Calculated properties

1. Mg2CdBr6·12H2O (No. 148): r2SCAN+rVV10 computed minimum direct band gap 4.21 eV
2. SrCaPt2Zn2 (No. 164): r2SCAN imaginary part of the interband dielectric function at 3 eV 8.6, imaginary part of the interband dielectric function at 5 eV 3.3
3. molybdenum(III) metaphosphate (No. 9): r2SCAN+U ratio of bulk modulus to shear modulus 1.50, longitudinal speed of sound 5.58 km s⁻¹, shear wave velocity 3.31 km s⁻¹, Debye velocity 3.67 km s⁻¹, characteristic Debye temperature Θ 461 K, minimum phonon thermal conductivity 1.2 W/m-K
4. Na4SnO3 (No. 9), conduction electrons: HSE06 + spin-orbit coupling (PF/τ)_max (300 K) 7.2 ×10¹⁰ W/(m K² s), (PF/τ)_max (600 K) 15 ×10¹⁰ W/(m K² s), (PF/τ)_max (900 K) 22 ×10¹⁰ W/(m K² s)
5. double perovskite La2MgGeO6: r2SCAN pressure coefficient of the highest-frequency mode 6.7 cm-1/GPa, Grueneisen coefficient of the highest-lying vibrational mode 1.54, minimum of −∂ln ω_i/∂ln V over modes with ω_i ≥ 50 cm-1 -0.51, K_0 168 GPa
6. Rh5B4 (No. 194): r2SCAN density of electronic states at ε_F 0.43 per eV per atom
7. beta-zirconium molybdate, -1% uniaxial strain along [100]: r2SCAN V/N 13.1 Å3/atom [measured: unstrained ZrMo2O8 (C2/c): volume 13.00 Å³/atom (diffraction)]
8. CaNb3O6 (No. 71): r2SCAN axial thermal expansivity (1/a)(da/dT) at 300 K 5.4 ×10⁻⁶ K⁻¹, coefficient of linear thermal expansion (CLTE) parallel to b at 300 K 11.2 ×10⁻⁶ K⁻¹, lattice thermal expansion coefficient (1/c)(dc/dT) at 300 K 3.2 ×10⁻⁶ K⁻¹
9. C7H4FeN3O2S2 (P-1): r2SCAN+rVV10 spacing between the uppermost valence band and the next one of like spin 0.01 eV
10. PbSn3Te4 (No. 221), holes: r2SCAN + spin-orbit coupling (remark: The undoped crystal's own electrons and holes change the coefficient by 10 μV/K or more up to 10¹⁹ per cm³ at 300 K, up to 10¹⁹ at 600 K and up to 10²⁰ at 900 K, and the second set's often at heavier doping and lower temperature too. Those values hang on the overlap, and on giving electrons and holes the same relaxation time. r2SCAN can close a real gap. HSE06 gives these bands no gap) S at carrier concentration 1e+18 cm⁻³ and T = 300 K 5 μV/K, S at carrier concentration 1e+19 cm⁻³ and T = 300 K 50 μV/K, S at carrier concentration 1e+20 cm⁻³ and T = 300 K 81 μV/K, S at carrier concentration 1e+21 cm⁻³ and T = 300 K 36 μV/K
11. TiNbSi2Sb2 (No. 99): r2SCAN imaginary part of the interband dielectric function at 3 eV 24, imaginary part of the interband dielectric function at 5 eV 17
12. Te(10-10) covered by TiTe2(0001): r2SCAN+rVV10 with HSE06 band edges (remark: this method failed a lab check: a barrier's change between two metals on one substrate) n-type Schottky barrier height 0.54 eV, p-type Schottky barrier height -0.13 eV
13. La3Cd2Sb3O14 (No. 166): r2SCAN energy above hull (E_hull) 0.0 meV/atom, E_coh 5.18 eV/atom, ρ_calc 6.76 g cm⁻³, formation enthalpy with spin-orbit coupling -2.383 eV/atom
14. orthorhombic BaTiO3(100) grown on SrTiO3(100): r2SCAN+rVV10 interface separation energy 3.04 J m⁻², d_min (film–substrate) 1.89 angstrom
15. NaMnInF6 (P42nm): r2SCAN+U paramagnetic Curie–Weiss temperature -1.6 K
16. MgAuCu2 (No. 123), N_i^×, 32-atom cell: HISS average DOS within approximately ±0.4 eV of the Fermi level 0.239 states/eV per atom
17. Cd3HgS2Se2 (R3m), -0.8% biaxial strain in the (11-20) plane: r2SCAN V/N 27.1 Å3/atom
18. AgCuGa2Te2Se2 (No. 5), vanadium substitutional on Cu: r2SCAN+rVV10 with HSE06 band edges (remark: further charges may be stable) transition level ε(+1/+2) measured from the VBM 0.04 eV, transition level ε(+1/+2) measured down from the CBM 1.16 eV
19. Ba2PtCu (R3m), -0.75% biaxial strain in the (0001) plane: PBEsol average DOS within approximately ±0.2 eV of the Fermi level 0.935 states/eV per atom, average v_F 2.956 10⁵ m/s, strain-induced change in total energy 1.128 meV/atom, mean biaxial stress (tension positive) -0.581 GPa
20. gallium vanadate (No. 12), vanadium antisite on the Ga site: r2SCAN with HSE06 band edges no. of unpaired electrons for defect charge +2 0.00, no. of unpaired electrons for defect charge +1 1, no. of unpaired electrons for defect charge 0 2, no. of unpaired electrons for defect charge -1 3
21. Ta4Nb5(10-10) surface (No. 164), 12.0 Å film: HSE06 electron work function 3.80 eV
22. SrBi2Ta2O9(100) on a tetragonal HfO2(001) substrate: r2SCAN+rVV10 with HSE06 band edges valence-band edge of SrBi2Ta2O9 above that of HfO2 0.40 eV, conduction-band edge of SrBi2Ta2O9 above that of HfO2 -2.17 eV
23. HZO (No. 7), La_Hf-F_O associate, an ordered alloy: HSE06 (remark: the host may rearrange around F_O–La_Hf(+2)) transition level ε(+1/+2) measured from the VBM 0.50 eV, transition level ε(+1/+2) measured down from the CBM 5.08 eV
24. InGaS3 (No. 36), V_S, site 4a at 0 0.06 0.71: DD-RSH-CAM (remark: further charges may be stable) transition level ε(0/+2) measured from the VBM 1.98 eV, transition level ε(0/+2) measured down from the CBM 1.27 eV, transition level ε(-2/0) measured from the VBM 2.99 eV, transition level ε(-2/0) measured down from the CBM 0.25 eV
25. CuPuH2Cl8 (No. 2): r2SCAN+rVV10 abs(m_spin) on Cu (SOC) 0.57 μ_B, abs(m_spin) on Pu (SOC) 3.69 μ_B, spin contribution to the total magnetic moment with SOC 2.87 μB per formula unit
26. CsPrS2 (No. 166), Cs_i, in the growth that favours it most: r2SCAN+rVV10 with HSE06 band edges defect formation energy with E_F halfway between the VBM and CBM 1.16 eV
27. Ba(NO3)Cl (Pnma): r2SCAN ratio of bulk modulus to shear modulus 2.26, longitudinal speed of sound 3.83 km s⁻¹, shear wave velocity 2.02 km s⁻¹, Debye velocity 2.26 km s⁻¹, characteristic Debye temperature Θ 264 K, minimum phonon thermal conductivity 0.68 W/m-K
28. Mg14ZrAl (Amm2): r2SCAN closest Mg–Al contact distance 3.05 angstrom, NN Mg–Mg separation 3.06 angstrom, closest Mg–Zr contact distance 3.10 angstrom
29. KHf2Zr2N5 (No. 166): PBEsol ρ_calc 8.36 g cm⁻³, ΔE vs. competing phases 11 meV/atom, DOS at the Fermi level 0.15 per eV per atom
30. Al3PSb2 (P3m1), Ge substituting for P (site 2 of 2), 1 in 8: PBEsol substitution energy E_sub 1.27 eV
31. La3Pt8Bi (No. 160): r2SCAN V/N 20.0 Å3/atom
32. Zr2Pt2In (No. 127): r2SCAN CIELAB lightness 77, colour parameter a* -1, b* (CIELAB color) 2, chroma C* 2